PET-OMAD-S (machine-learned potential) run on Al6PN5 (space group P31m, trigonal) finished: VRH shear modulus G = 92.93 GPa, Young's modulus E in the Hill approximation = 235.1 GPa, maximum zone-centre vibrational frequency of the computational cell = 719.0 cm-1, mixing energy relative to AlN and AlP in the P63mc structure = 117.1 meV atom⁻¹, Hill-averaged Poisson ratio = 0.265, longitudinal acoustic velocity (polycrystalline average) = 9.686 km/s
DFT-PBE run on TiSiC2 (space group P-4m2, tetragonal) finished: CBM effective mass = 0.51 m_0
DFT-HSE06 run on LiAl(CN2)2 (space group C2/m) finished: computed lowest direct bandgap = 5.13 eV, density = 2.41 g/cm3, formation energy ΔEcp relative to the most competing phases = 85 meV atom⁻¹
an optimally tuned hybrid with spin-orbit coupling run on Li2Ba2WO6 (space group R-3m, rhombohedral) finished: computed electronic band gap = 5.21 eV
DFT-r2SCAN run on ScVO(BO3) (space group Pnma) finished: formation energy per atom = -2.96 eV/atom
DFT-r2SCAN run on Ta3Ni4Ir3Pt2 (space group P-1, triclinic) finished: density = 17.40 g/cm3, cohesive energy Ec = 6.83 eV/atom, DOS(EF) = 0.40 per eV per atom
DFT-r2SCAN run on RbK2BN2 (space group I4/mmm, tetragonal) finished: density = 2.76 g/cm3, formation energy ΔEcp relative to the most competing phases = 15 meV atom⁻¹, cohesive energy Ec = 3.57 eV/atom
r2SCAN+rVV10 run on aluminum oxide bromide (space group Pmmn, orthorhombic) finished: density = 4.15 g/cm3, formation energy ΔEcp relative to the most competing phases = 50 meV atom⁻¹, cohesive energy Ec = 5.07 eV/atom
DFT-r2SCAN run on Fr2SnAs2 (space group Ibam, orthorhombic) finished: density = 5.63 g/cm3, formation energy ΔEcp relative to the most competing phases = -66 meV atom⁻¹
DFT-r2SCAN run on Ca2Pb (space group P63/mmc) finished: magnetic moment = 0.00 μB per atom
DFT-PBEsol run on SiGe3N4O2 (space group P1, triclinic) finished: speed of sound (shear waves, polycrystal) = 4.016 km/s, Debye temperature from elastic constants = 556.2 K
DFT-r2SCAN run on Nd2Dy4O9 (space group Cm, monoclinic) finished: density = 8.31 g/cm3, formation energy ΔEcp relative to the most competing phases = 23 meV atom⁻¹
DFT-PBEsol run on ZrTa2C3 (space group P-3m1), neutral C vacancy (next to 6 Ta), 24-atom cell finished: mean radial displacement of the defect's first coordination shell (positive outward) = 0.052 Å, maximum displacement of a host atom from its unrelaxed position = 0.053 Å
DFT-PBEsol run on Al5InSb6 (space group P31m, trigonal) finished: computed minimum direct band gap = 0.865 eV
DFT-r2SCAN run on NaLiTiO3 (space group C2/c, monoclinic) finished: volume per atom = 11.3 Å^3/atom
DFT-r2SCAN run on AgPN2 (space group I-42d, tetragonal) finished: CBM effective mass = 0.44 m_0
DFT-HSE06 run on Cu2ZnTiS4 (space group P-42m, tetragonal) finished: computed lowest direct bandgap = 2.88 eV
DFT-r2SCAN run on Sr3PbO4 (space group R3m, rhombohedral) finished: density = 6.35 g/cm3, formation energy ΔEcp relative to the most competing phases = 12 meV atom⁻¹, cohesive energy Ec = 4.98 eV/atom
PET-OMAD-S+D3(BJ) (machine-learned potential) run on InGa2Se2S (space group Cm), sheet, 2 layers finished: cleaving energy = 0.47 J/m^2
DFT-PBEsol run on rock-salt NbC (space group Fm-3m), -0.75% uniaxial strain along [001] finished: volume per atom = 11.0 Å^3/atom; vs lab value: unstrained NbC (Fm-3m): volume 11.16 Å³/atom (diffraction)
DFT-r2SCAN run on BaSi2-type barium digermanide finished: formation energy per atom = -0.63 eV/atom
DFT-r2SCAN run on LiBePdBr5 (space group C2/m, monoclinic) finished: optical dielectric constant = 4.28
rev-vdW-DF2 run on RbCu2S2 (space group Pnnm, orthorhombic) finished: magnetic moment = 0.00 μB per atom
PBE0@PBE run on Mg3ZnO4 (space group Pm-3m), -3% biaxial strain in the (001) plane, other dimensions held finished: computed minimum direct band gap = 6.423 eV